DFT results

## GeSiC2 (P-4m2)
DFT-PBEsol results
entropy at 298.15 K: 46.00 J/(mol K)

## rock-salt ScAs (Fm-3m)
DFT-PBEsol results
mean linear expansion coefficient α at 300 K: 10.38 10⁻⁶/K
average Grüneisen parameter at 300 K: 1.487
molar heat capacity at constant pressure and 300 K: 47.22 J/(mol K)
entropy at 298.15 K: 59.38 J/(mol K)

## rock-salt PbSe
DFT-PBEsol results
mean linear expansion coefficient α at 300 K: 19.74 10⁻⁶/K
average Grüneisen parameter at 300 K: 2.213
molar heat capacity at constant pressure and 300 K: 51.08 J/(mol K)
entropy at 298.15 K: 101.60 J/(mol K)
experiment: linear thermal expansion coefficient = 19.5 10⁻⁶/K (298 K), Grüneisen parameter = 1.65 (NaCl type), heat capacity = 50.3 J/(mol K) (NaCl type, 300 K), standard entropy = 102.51 J/(mol K)

## Tm-Au compound TmAu2 (I4/mmm)
PBEsol, harmonic, at constant volume results
constant-volume heat capacity at 298 K (PBEsol, harmonic approximation): 73.5 J/(mol K)

## TiSi3C4 (P3m1)
PET-OMAD-S (machine-learned potential) results
lowest zone-center optical phonon frequency (negative if imaginary): 115.8 cm⁻¹
mean linear expansion coefficient α at 300 K: 2.322 10⁻⁶/K
linear thermal expansion coefficient perpendicular to the c axis at 300 K: 1.864 10⁻⁶/K
c-axis coefficient of thermal expansion (CTE) at 300 K: 3.239 10⁻⁶/K
average Grüneisen parameter at 300 K: 0.598
molar heat capacity at constant pressure and 300 K: 120.32 J/(mol K)

## D022 VAl3
PET-OMAD-S (machine-learned potential) results
entropy at 298.15 K: 85.20 J/(mol K)

## Ba-Ca-Bi compound BaCa2Bi2 (P-3m1), element: Ca
PBEsol, harmonic, at constant volume results
constant-volume heat capacity at 298 K (PBEsol, harmonic approximation): 121.5 J/(mol K)

## tantalum zirconium carbide Ta2ZrC3 (I4/mmm)
PET-OMAD-S (machine-learned potential) results
lowest zone-center optical phonon frequency (negative if imaginary): 127.0 cm⁻¹
mean linear expansion coefficient α at 300 K: 5.681 10⁻⁶/K
average Grüneisen parameter at 300 K: 1.752
molar heat capacity at constant pressure and 300 K: 111.60 J/(mol K)
entropy at 298.15 K: 122.34 J/(mol K)

## LiRh2Sb (Fm-3m)
PBEsol, quasi-harmonic to first order, at constant pressure, with the electrons' part, if any results
molar heat capacity C_p at 300 K using the PBEsol functional: 92.8 J/(mol K)

## AlB2-type LuB2
PBEsol, quasi-harmonic to first order, at constant pressure, with the electrons' part, if any results
molar heat capacity C_p at 300 K using the PBEsol functional: 53.7 J/(mol K)

## Sc3FeC4 (Immm)
a learned potential, harmonic, on a structure that the potential relaxed and DFT didn't results
first phononic band gap edge ratio from a machine-learned interatomic potential (upper/lower, 1 when there is no gap): 1.16
zero-point vibrational energy (ZPVE) from a machine-learning interatomic potential: 79.6 meV per atom
vibrational entropy at 298 K from a machine-learning potential: 116.8 J/(mol K)

## mercury aluminum gallium sulfide HgAlGaS4 (I-4)
DFT-PBEsol results
average high-frequency dielectric constant: 6.505
mean linear expansion coefficient α at 300 K: 8.244 10⁻⁶/K
average Grüneisen parameter at 300 K: 0.617
molar heat capacity at constant pressure and 300 K: 155.47 J/(mol K)
entropy at 298.15 K: 214.06 J/(mol K)
zero-frequency electronic refractive index (directional average): 2.550

## Ca-Pt compound CaPt (Pm-3m)
PBEsol, harmonic results
PBEsol first phonon gap edge ratio (upper/lower, 1 if gapless): 1.79
zero-point vibrational energy calculated with PBEsol: 23.8 meV per atom
vibrational entropy at 298 K (PBEsol): 85.2 J/(mol K)

## erbium aluminum tungsten oxide ErAlWO6 (P312)
PET-OMat, quasi-harmonic to first order, at constant pressure (on a structure that the potential relaxed and DFT didn't) results
constant-pressure heat capacity at 300 K from a machine-learning potential: 166.5 J/(mol K)

## Cu-Zn-Ga compound Cu2ZnGa (Pnma)
PBEsol, quasi-harmonic to first order, at constant pressure, with the electrons' part, if any results
molar heat capacity C_p at 300 K using the PBEsol functional: 100.4 J/(mol K)

## WOCl3 (P-1)
r2SCAN+rVV10, harmonic, at constant volume results
C_V(298 K) from r2SCAN harmonic phonons: 107.0 J/(mol K)

## Li7Mn2O6F3 (C2/m)
harmonic phonons (r2SCAN+U, with PBEsol+U's Born charges) results
centroid of the r2SCAN+U phonon DOS: 390 cm⁻¹
maximum phonon frequency ω_max calculated with r²SCAN+U: 729 cm⁻¹
vibrational zero-point energy at the r2SCAN+U level: 72.5 meV per atom
harmonic lattice specific heat at T = 298 K at the r²SCAN+U level: 333 J/(mol K)

## D022 TaNi3 (I4/mmm)
PET-OMAD-S (machine-learned potential) results
entropy at 298.15 K: 118.52 J/(mol K)

## Be3ZnTe4 (P-43m)
DFT-PBEsol results
mean linear expansion coefficient α at 300 K: 7.711 10⁻⁶/K
average Grüneisen parameter at 300 K: 0.877
molar heat capacity at constant pressure and 300 K: 173.84 J/(mol K)
entropy at 298.15 K: 239.92 J/(mol K)

## cadmium zinc sulfide CdZnS2 (P3m1)
PET-OMAD-S (machine-learned potential) results
entropy at 298.15 K: 133.16 J/(mol K)

## hafnium zirconium nitride HfZr2N3 (I4/mmm)
DFT-PBEsol results
lowest zone-center optical phonon frequency (negative if imaginary): 145.6 cm⁻¹
mean linear expansion coefficient α at 300 K: 5.889 10⁻⁶/K
average Grüneisen parameter at 300 K: 1.730
molar heat capacity at constant pressure and 300 K: 119.76 J/(mol K)
entropy at 298.15 K: 120.12 J/(mol K)

## hexagonal TaB2
DFT-PBEsol results
lowest zone-center optical phonon frequency (negative if imaginary): 413.0 cm⁻¹
mean linear expansion coefficient α at 300 K: 6.170 10⁻⁶/K
linear thermal expansion coefficient perpendicular to the c axis at 300 K: 3.264 10⁻⁶/K
c-axis coefficient of thermal expansion (CTE) at 300 K: 11.98 10⁻⁶/K
average Grüneisen parameter at 300 K: 1.933
molar heat capacity at constant pressure and 300 K: 50.49 J/(mol K)
experiment: linear thermal expansion coefficient = 8.4 10⁻⁶/K (293 to 1923 K), linear thermal expansion coefficient = 5.85 10⁻⁶/K (polycrystal, in the basal plane, 298 to 1023 K, high-temperature X-ray diffraction), linear thermal expansion coefficient = 7.14 10⁻⁶/K (along c, 300 to 1000 K, X-ray diffraction), heat capacity = 11.5 cal/(mol K)

## cesium potassium osmium oxide Cs2KOsO6 (Fmm2)
harmonic phonons (r2SCAN, with PBEsol's Born charges) results
upper edge divided by lower edge of the lowest-frequency gap in the r2SCAN phonon spectrum (set to 1 without a gap): 1.24
E_ZPE (r2SCAN): 51.9 meV per atom
harmonic vibrational entropy at 298 K from r2SCAN: 307 J/(mol K)
C_V(298 K) from r2SCAN harmonic phonons: 205 J/(mol K)

## fluorite-type SrCl2 (Fm-3m)
PET-OMAD-S (machine-learned potential) results
mean linear expansion coefficient α at 300 K: 23.57 10⁻⁶/K
average Grüneisen parameter at 300 K: 1.799
molar heat capacity at constant pressure and 300 K: 74.88 J/(mol K)
entropy at 298.15 K: 115.20 J/(mol K)
experiment: linear thermal expansion coefficient = 24.2 10⁻⁶/K (300 K, cast, smoothed values, fused quartz push-rod dilatometry), heat capacity = 75.6 J/(mol K) (298.15 K, evaluated compilation), standard entropy = 114.8 J/(mol K) (cubic, 298 K)